Calculated properties

Hg5O [R-3m] by r2SCAN+rVV10 -> volume 21.7 Å3/atom
Ti2Ag [#139] by DFT-LDA -> formation energy -0.10 eV per atom; vs observed: formation enthalpy -6.901 kJ/mol (powder, direct synthesis calorimetry)
TaIr [#62] by DFT (PBE) -> magnetization M 0.00 μB/atom
ThFe2 [#227] by r2SCAN meta-GGA -> calculated band gap Eg 0.00 eV